First-principles data

Within PET-MAD, harmonic (on a structure that the potential relaxed and DFT didn't), Ag₃SO₄ in Fm3̄m is found to have a ratio of the lowest phonon gap's upper edge to its lower (1 if there is no gap) by a learned potential of 1.98, a zero-point energy by a learned potential of 65.3 meV per atom, a vibrational entropy at 298 K by a learned potential of 221.6 J/(mol K) and a harmonic heat capacity at 298 K by a learned potential of 152.0 J/(mol K). Within PBEsol, quasi-harmonic to first order, at constant pressure, with the electrons' part, if any, LaTh in Fd3̄m is found to have a heat capacity at constant pressure at 300 K by PBEsol of 52.4 J/(mol K). Within PET-OMAD-S (machine-learned potential), L12 TiRh₃ is found to have a mean linear thermal expansion coefficient at 300 K of 8.414 10⁻⁶/K, a mean Grüneisen parameter at 300 K of 2.072, a heat capacity at constant pressure at 300 K of 95.20 J/(mol K) and an entropy at 298.15 K of 122.08 J/(mol K). tungsten (W) was studied in PBE, where its mean linear thermal expansion coefficient at 300 K equals 4.595 10⁻⁶/K, its mean Grüneisen parameter at 300 K equals 1.718, its heat capacity at constant pressure at 300 K equals 24.32 J/(mol K) and its entropy at 298.15 K equals 33.91 J/(mol K). Experimentally, W (Im-3m) has a linear thermal expansion coefficient of 4.5 10⁻⁶/K (bcc, wire), a Grüneisen parameter of 1.62 (bcc, 298 K, from expansion, compressibility and heat capacity), a heat capacity of 24.71 J/(mol K) (300 K, interpolated between 273 and 373 K) and a standard entropy of 32.64 J/(mol K) (bcc, 298.15 K). Within harmonic phonons (r2SCAN+U, with PBEsol+U's Born charges), Li₂VO₃ in C2/c is found to have a vibrational entropy at 298 K by r2SCAN+U of 88.8 J/(mol K), a lowest phonon among the waves that double the cell (negative if imaginary) by r2SCAN+U of 99 cm⁻¹, a ratio of the lowest phonon gap's upper edge to its lower (1 if there is no gap) by r2SCAN+U of 1.04, a highest phonon at Γ without the LO shift by r2SCAN+U of 864 cm⁻¹, a most imaginary phonon (negative, or 0 if there is none) by r2SCAN+U of 0 cm⁻¹ and a lowest optical phonon at Γ (negative if imaginary) by r2SCAN+U of 184 cm⁻¹. Within PBEsol, harmonic, at constant volume, ZrTc₂ in Fd3̄m is found to have a harmonic heat capacity at 298 K by PBEsol of 71.4 J/(mol K). Within PET-OMAD-S (machine-learned potential), rock salt barium sulfide (BaS) is found to have a mean linear thermal expansion coefficient at 300 K of 12.92 10⁻⁶/K, a mean Grüneisen parameter at 300 K of 1.364, a heat capacity at constant pressure at 300 K of 48.92 J/(mol K) and an entropy at 298.15 K of 80.76 J/(mol K). As measured, it has a linear thermal expansion coefficient of 12 10⁻⁶/K (cubic, 298 to 1273 K), a heat capacity of 49.4 J/(mol K) (298.15 K) and a standard entropy of 78.2 J/(mol K) (298.15 K, evaluated compilation). Within r2SCAN, harmonic, at constant volume, zinc thioaluminate (ZnAl₂S₄) in I4̄ is found to have a harmonic heat capacity at 298 K by r2SCAN of 148.4 J/(mol K). Within r2SCAN, harmonic, at constant volume, K₂SrZnBi₂ in R3̄m (element: Sr) is found to have a harmonic heat capacity at 298 K by r2SCAN of 147.0 J/(mol K). Within r2SCAN+rVV10, harmonic, at constant volume, Zn2(Se2O4)(SeO3) in P1 is found to have a harmonic heat capacity at 298 K by r2SCAN of 233 J/(mol K). Within PBEsol, V in Im-3m is found to have a mean linear thermal expansion coefficient at 300 K of 8.075 10⁻⁶/K, a mean Grüneisen parameter at 300 K of 1.537, a heat capacity at constant pressure at 300 K of 24.59 J/(mol K) and an entropy at 298.15 K of 30.00 J/(mol K). Measurements on it find a linear thermal expansion coefficient of 8.3 10⁻⁶/K (bcc, 296 to 373 K), a Grüneisen parameter of 1.36 (298 K, heat capacity taken from Debye model, expansion and bulk modulus), a heat capacity of 24.9 J/(mol K) (298.15 K, evaluated compilation) and a standard entropy of 29 J/(mol K) (298 K). Within PBEsol, CaAl₂Si₂ in P3̄m1 is found to have a lowest optical phonon at the zone centre (negative if imaginary) of 121.6 cm⁻¹, a mean linear thermal expansion coefficient at 300 K of 11.04 10⁻⁶/K, a thermal expansion coefficient across the c axis at 300 K of 8.637 10⁻⁶/K, a thermal expansion coefficient along the c axis at 300 K of 15.86 10⁻⁶/K, a mean Grüneisen parameter at 300 K of 1.178 and a heat capacity at constant pressure at 300 K of 111.95 J/(mol K). Within PBEsol, InGa₃P₄ in P4̄m2 is found to have a lowest optical phonon at the zone centre (negative if imaginary) of 66.16 cm⁻¹, a mean linear thermal expansion coefficient at 300 K of 4.956 10⁻⁶/K, a mean Grüneisen parameter at 300 K of 0.691, a heat capacity at constant pressure at 300 K of 176.96 J/(mol K) and an entropy at 298.15 K of 222.72 J/(mol K). Within PBEsol, harmonic, Li7B2 in P-6m2 is found to have a ratio of the lowest phonon gap's upper edge to its lower (1 if there is no gap) by PBEsol of 1.02, a zero-point energy by PBEsol of 62.4 meV per atom and a vibrational entropy at 298 K by PBEsol of 177.3 J/(mol K). Within PET-OMAD-S (machine-learned potential), AlB2-type zirconium diboride (ZrB2) is found to have a mean linear thermal expansion coefficient at 300 K of 6.002 10⁻⁶/K, a mean Grüneisen parameter at 300 K of 1.448, a heat capacity at constant pressure at 300 K of 50.22 J/(mol K) and an entropy at 298.15 K of 38.22 J/(mol K). When ZrB2 (P6/mmm) is measured, the linear thermal expansion coefficient is 6 10⁻⁶/K (hexagonal), the heat capacity is 48.6 J/(mol K) (298 K) and the standard entropy is 35.9 J/(mol K) (298 K). silver (Ag) was studied in PBEsol, where its mean linear thermal expansion coefficient at 300 K equals 16.82 10⁻⁶/K, its mean Grüneisen parameter at 300 K equals 2.448, its heat capacity at constant pressure at 300 K equals 25.34 J/(mol K) and its entropy at 298.15 K equals 41.30 J/(mol K). In experiments on Ag (Fm-3m), the linear thermal expansion coefficient is 20 10⁻⁶/K (cubic, 298 K), the Grüneisen parameter is 2.4 (close-packed), the heat capacity is 25.2 J/(mol K) (fcc, 293 K) and the standard entropy is 42.55 J/(mol K) (native silver, 298 K). Within PBEsol, rock salt potassium bromide (KBr) is found to have a mean linear thermal expansion coefficient at 300 K of 38.32 10⁻⁶/K, a mean Grüneisen parameter at 300 K of 1.575, a heat capacity at constant pressure at 300 K of 51.68 J/(mol K) and an entropy at 298.15 K of 95.58 J/(mol K). Experiment gives KBr (Fm-3m) a linear thermal expansion coefficient of 38.5 10⁻⁶/K (cubic, 300 K), a Grüneisen parameter of 1.43 (adiabatic decompression), a heat capacity of 52.3 J/(mol K) (298 K) and a standard entropy of 95.9 J/(mol K) (298.15 K, evaluated compilation). Na₂NiCl₆ in P2₁/c (element: Na) was studied in a learned potential, harmonic, on a structure that the potential relaxed and DFT didn't, where its ratio of the lowest phonon gap's upper edge to its lower (1 if there is no gap) by a learned potential equals 1.18, its zero-point energy by a learned potential equals 33.5 meV per atom, its vibrational entropy at 298 K by a learned potential equals 304.2 J/(mol K), its mean frequency of Na's vibrations by a learned potential equals 126 cm⁻¹ and its root-mean-square displacement of Na along one axis at 298 K by a learned potential equals 0.189 Å. Within a learned potential, quasi-harmonic to first order, at constant pressure, on a structure that the potential relaxed and DFT didn't, Ir₅Zn₂AlB₂ in P4/mbm is found to have a heat capacity at constant pressure at 300 K by a learned potential of 222 J/(mol K). Within PBEsol, In₂PN in R3m is found to have an entropy at 298.15 K of 114.92 J/(mol K). Within PET-OMAD-S (machine-learned potential), face-centered cubic ruthenium (Ru) is found to have a mean linear thermal expansion coefficient at 300 K of 7.358 10⁻⁶/K, a mean Grüneisen parameter at 300 K of 2.472, a heat capacity at constant pressure at 300 K of 23.89 J/(mol K) and an entropy at 298.15 K of 30.31 J/(mol K). When Ru (P63/mmc) is measured, the linear thermal expansion coefficient is 6.4 10⁻⁶/K (polycrystal, 298 K, CRC Handbook value). When Ru (hcp, P63/mmc) is measured, the standard entropy is 28.53 J/(mol K) (298 K). When Ru (hexagonal, P63/mmc) is measured, the heat capacity is 24.1 J/(mol K) (298 K). Pd in Fm-3m was studied in PBEsol, where its mean linear thermal expansion coefficient at 300 K equals 10.29 10⁻⁶/K, its mean Grüneisen parameter at 300 K equals 2.208, its heat capacity at constant pressure at 300 K equals 25.60 J/(mol K) and its entropy at 298.15 K equals 35.87 J/(mol K). Measurements on Pd (Fm-3m) find a linear thermal expansion coefficient of 12 10⁻⁶/K (273 to 573 K), a Grüneisen parameter of 2.23 (fcc, 298 K, from expansion, compressibility and heat capacity), a heat capacity of 25.9 J/(mol K) (273 to 373 K, 99.5% purity) and a standard entropy of 8.9 cal/(mol K) (298 K). Within PET-OMAD-S (machine-learned potential), AlB2-type tantalum diboride (TaB2) in P6/mmm is found to have a lowest optical phonon at the zone centre (negative if imaginary) of 388.8 cm⁻¹, a mean linear thermal expansion coefficient at 300 K of 7.559 10⁻⁶/K, a thermal expansion coefficient across the c axis at 300 K of -3.169 10⁻⁶/K, a thermal expansion coefficient along the c axis at 300 K of 29.02 10⁻⁶/K, a mean Grüneisen parameter at 300 K of 1.966 and a heat capacity at constant pressure at 300 K of 50.91 J/(mol K). Experimentally, TaB2 (P6/mmm) has a linear thermal expansion coefficient of 8.5 10⁻⁶/K, a linear thermal expansion coefficient of 5.85 10⁻⁶/K (polycrystal, in the basal plane, 298 to 1023 K, high-temperature X-ray diffraction), a linear thermal expansion coefficient of 7.14 10⁻⁶/K (along c, 300 to 1000 K, X-ray diffraction) and a heat capacity of 48.12 J/(mol K) (298.15 K). Ba2TeSe in P4/mmm was studied in PBEsol, where its mean linear thermal expansion coefficient at 300 K equals 15.61 10⁻⁶/K, its mean Grüneisen parameter at 300 K equals 1.573, its heat capacity at constant pressure at 300 K equals 100.40 J/(mol K) and its entropy at 298.15 K equals 194.68 J/(mol K). Within PET-OMAD-S (machine-learned potential), NbV in Pm-3m is found to have a mean linear thermal expansion coefficient at 300 K of 9.562 10⁻⁶/K, a mean Grüneisen parameter at 300 K of 1.681, a heat capacity at constant pressure at 300 K of 48.18 J/(mol K) and an entropy at 298.15 K of 69.16 J/(mol K). Within PBEsol, quasi-harmonic to first order, at constant pressure, with the electrons' part, if any, NaPdSn in Pnma is found to have a heat capacity at constant pressure at 300 K by PBEsol of 74.4 J/(mol K). magnesium oxide (MgO) was studied in PBEsol, where its mean linear thermal expansion coefficient at 300 K equals 10.73 10⁻⁶/K, its mean Grüneisen parameter at 300 K equals 1.571, its heat capacity at constant pressure at 300 K equals 37.70 J/(mol K) and its entropy at 298.15 K equals 27.38 J/(mol K). When it is measured, the linear thermal expansion coefficient is 11.2 10⁻⁶/K (powder, 300 K, X-ray diffraction), the Grüneisen parameter is 1.5 (293 K), the heat capacity is 37.2 J/(mol K) (300 K) and the standard entropy is 27 J/(mol K) (298.15 K, evaluated compilation). CaYCo₂O₆ in Imm2 (double counting: following, kelvin: 600) was studied in PBEsol+DMFT at 600 K, where its magnetic ions' share of the states at the poorer edge of the gap by DMFT, taken as 0 if there is no gap or a wide band sets it equals 0.0 % and its electronic heat capacity coefficient by DMFT equals 69 mJ/(mol K²). Within PBEsol, harmonic, ArNi₂F₆ in Fd3̄m is found to have a ratio of the lowest phonon gap's upper edge to its lower (1 if there is no gap) by PBEsol of 1, a zero-point energy by PBEsol of 50.4 meV per atom, a vibrational entropy at 298 K by PBEsol of 225.0 J/(mol K) and a harmonic heat capacity at 298 K by PBEsol of 189.9 J/(mol K). Within r2SCAN, harmonic, BaGaSn in P6̄m2 is found to have a ratio of the lowest phonon gap's upper edge to its lower (1 if there is no gap) by r2SCAN of 1.18, a zero-point energy by r2SCAN of 19.2 meV per atom and a vibrational entropy at 298 K by r2SCAN of 135.6 J/(mol K). Within r2SCAN, harmonic, at constant volume, double perovskite Ba₂ScNbO₆ is found to have a harmonic heat capacity at 298 K by r2SCAN of 205 J/(mol K). Within r2SCAN, harmonic, FrLaO₂ in P6₃/mmc is found to have a ratio of the lowest phonon gap's upper edge to its lower (1 if there is no gap) by r2SCAN of 1, a zero-point energy by r2SCAN of 34.2 meV per atom and a vibrational entropy at 298 K by r2SCAN of 140.0 J/(mol K).